Laboratory data

NbAg2P2S8 (Pnma, Z = 8, diffraction) | experimental | unit-cell volume 2176 Å³
YbCeS3 (Pnma, Z = 12, 193 K, diffraction) | experimental | unit-cell volume 1364 Å³
FeTe2 (pyrite, Pa-3, 12 atoms per cell) | experimental | unit-cell volume 249.2 Å³
Sc2S3O12 (R-3c, hexagonal axes, 102 atoms per cell, diffraction) | experimental | unit-cell volume 1475 Å³
Li3Sb (Fm-3m, 16 atoms per cell, powder X-ray diffraction) | experimental | unit-cell volume 286.8 Å³
BiGaTeO6 (P312, Z = 1, single crystal) | experimental | unit-cell volume 111.4 Å³
BeB2H8 (I41cd, Z = 16, diffraction) | experimental | unit-cell volume 1688 Å³
Ba3InCl3F6 (P63/m, 26 atoms per cell, 293 K, diffraction) | experimental | unit-cell volume 527.2 Å³